AlPd₄Y (space group Cmmm); r2SCAN; shear modulus 48.3 GPa; Young's modulus 130 GPa; Poisson ratio 0.35; density 8.64 g/cm³; hydrostatic bulk modulus 143 GPa; universal anisotropy index 0.92
Cu₂NiPt (space group C2/m); r2SCAN; shear modulus 74.6 GPa; Young's modulus 199 GPa; Poisson ratio 0.33; density 12.9 g/cm³; hydrostatic bulk modulus 201 GPa; universal anisotropy index 1.4
CaMn₄Si₄Zr (space group P4/mmm); r2SCAN; shear modulus 83.0 GPa; Young's modulus 205 GPa; Poisson ratio 0.23; density 5.03 g/cm³; hydrostatic bulk modulus 128 GPa; universal anisotropy index 0.51
GeYZn (space group P6₃/mmc); r2SCAN; shear modulus 61.8 GPa; Young's modulus 149 GPa; Poisson ratio 0.21; density 6.24 g/cm³; hydrostatic bulk modulus 83.0 GPa; universal anisotropy index 0.28
CoN₃Sr₃ (space group P6₃/m); r2SCAN; shear modulus 36.8 GPa; Young's modulus 92.3 GPa; Poisson ratio 0.25; density 4.56 g/cm³; hydrostatic bulk modulus 60.7 GPa; universal anisotropy index 0.14
MoTa₇ (space group Cmmm); r2SCAN; shear modulus 63.8 GPa; Young's modulus 174 GPa; Poisson ratio 0.36; density 16 g/cm³; hydrostatic bulk modulus 210 GPa; universal anisotropy index 0.01
magnesium (space group Fd3̄m); PBEsol; shear modulus 20 GPa; Young's modulus 50 GPa [experiment: Mg (P63/mmc): Young's modulus 44.6 GPa (single crystal, Hill average of measured single-crystal constants); Mg (hcp, P63/mmc): shear modulus 16.7 GPa (single crystal, minimum over crystal directions)]
Cu₆GeSe₈Ti (space group F4̄3m); r2SCAN; shear modulus 15.8 GPa; Young's modulus 44.1 GPa; Poisson ratio 0.40; density 5.53 g/cm³; hydrostatic bulk modulus 71.6 GPa; universal anisotropy index 1.4
N₂SrZr (space group P4/nmm); r2SCAN; shear modulus 43.3 GPa; Young's modulus 116 GPa; Poisson ratio 0.33; density 5.05 g/cm³; hydrostatic bulk modulus 116 GPa; universal anisotropy index 2.8
neodymium oxyfluoride (space group Pnma); r2SCAN; shear modulus 48.1 GPa; Young's modulus 128 GPa; Poisson ratio 0.34; density 7.14 g/cm³; hydrostatic bulk modulus 126 GPa; universal anisotropy index 0.20 [experiment: NdOF (phase not stated): density 6.69 g/cm³]
platinum(IV) sulfate (space group C2/m); r2SCAN+rVV10; shear modulus 11.7 GPa; Young's modulus 30.1 GPa; Poisson ratio 0.28; density 4.57 g/cm³; hydrostatic bulk modulus 16.9 GPa; universal anisotropy index 7.3
CrO₃V (space group R3̄); r2SCAN+U; shear modulus 109 GPa; Young's modulus 281 GPa
As₁₅Ba₇CsGeNi₉Ru₃Zn₄ (space group Pmm2); r2SCAN; shear modulus 30 GPa; Young's modulus 78 GPa
tetragonal diiron boride; r2SCAN; shear modulus 138 GPa
C7H6Cl2N2S (space group P-1); r2SCAN+rVV10; shear modulus 7.2 GPa; Young's modulus 18.3 GPa; Poisson ratio 0.28; density 1.71 g/cm³; hydrostatic bulk modulus 11.2 GPa; universal anisotropy index 3.4
HfCoPtZn (space group F-43m); r2SCAN; shear modulus 62.5 GPa; Young's modulus 168 GPa; Poisson ratio 0.34; density 13.7 g/cm³; hydrostatic bulk modulus 175 GPa; universal anisotropy index 1.1
CaIn₆Sn (space group P4/mmm); r2SCAN; shear modulus 9.0 GPa; Young's modulus 25.1 GPa; Poisson ratio 0.40; density 6.64 g/cm³; hydrostatic bulk modulus 40.5 GPa; universal anisotropy index 2.5
tapiolite-(Mn) (manganese tantalate); r2SCAN+U; shear modulus 88.8 GPa; Young's modulus 231 GPa; Poisson ratio 0.30; density 8.00 g/cm³; hydrostatic bulk modulus 194 GPa; universal anisotropy index 1.3 [experiment: MnTa2O6 (tantalite, Pbcn): density 8.1 g/cm³]
B₄Co₅Y₂ (space group Fmmm); r2SCAN; shear modulus 108 GPa; Young's modulus 273 GPa; Poisson ratio 0.26; density 6.96 g/cm³; hydrostatic bulk modulus 190 GPa; universal anisotropy index 0.32
Rh2Zn2H (space group Cmce); r2SCAN; shear modulus 72 GPa; Young's modulus 190 GPa
AlTi₂V₅ (space group P4/mmm); r2SCAN; shear modulus 78 GPa; Young's modulus 195 GPa
Rh₄Sn₃Y (space group R3̄m); r2SCAN; shear modulus 39.4 GPa; Young's modulus 107 GPa; Poisson ratio 0.36; density 9.94 g/cm³; hydrostatic bulk modulus 109 GPa; universal anisotropy index 0.97
AgInTe₃Zn (space group I4̄2d); r2SCAN; shear modulus 17 GPa; Young's modulus 45 GPa
MgRhRuTa (space group F4̄3m); r2SCAN; shear modulus 113 GPa; Young's modulus 287 GPa; Poisson ratio 0.28; density 11.3 g/cm³; hydrostatic bulk modulus 214 GPa; universal anisotropy index 0.02
InPdZnZr (space group F4̄3m); r2SCAN; shear modulus 36.0 GPa; Young's modulus 98.7 GPa; Poisson ratio 0.37; density 8.83 g/cm³; hydrostatic bulk modulus 129 GPa; universal anisotropy index 3.5
CuO₁₀P₂Ti₂ (space group P2₁/c); r2SCAN+U; shear modulus 46 GPa; Young's modulus 121 GPa
Rh₆SnZn₅ (space group Cmmm); r2SCAN; shear modulus 86.1 GPa; Young's modulus 225 GPa; Poisson ratio 0.31; density 10.6 g/cm³; hydrostatic bulk modulus 194 GPa; universal anisotropy index 0.42
Nb4Ir5Sb5 (space group I-4); r2SCAN; shear modulus 67.2 GPa; Young's modulus 178 GPa; Poisson ratio 0.32; density 10.9 g/cm³; hydrostatic bulk modulus 167 GPa; universal anisotropy index 0.12
AuRh₂Sc₂ (space group P4/mbm); r2SCAN; shear modulus 28.6 GPa; Young's modulus 80.1 GPa; Poisson ratio 0.40; density 9.42 g/cm³; hydrostatic bulk modulus 130 GPa; universal anisotropy index 1.4
(C₂H₆OS)(CHBr₃) (space group Cc); r2SCAN+rVV10; shear modulus 4.3 GPa; Young's modulus 11.2 GPa; Poisson ratio 0.31; density 2.57 g/cm³; hydrostatic bulk modulus 9.3 GPa; universal anisotropy index 2.8
As₂Ba₃P (space group P6̄2m); r2SCAN+rVV10; shear modulus 18.9 GPa; Young's modulus 48.8 GPa; Poisson ratio 0.29; density 4.72 g/cm³; hydrostatic bulk modulus 39.1 GPa; universal anisotropy index 0.28
Mn₁₁Si₅ (space group Pm3̄m); r2SCAN; shear modulus 101 GPa; Young's modulus 261 GPa; Poisson ratio 0.30; density 6.96 g/cm³; hydrostatic bulk modulus 214 GPa; universal anisotropy index 1.2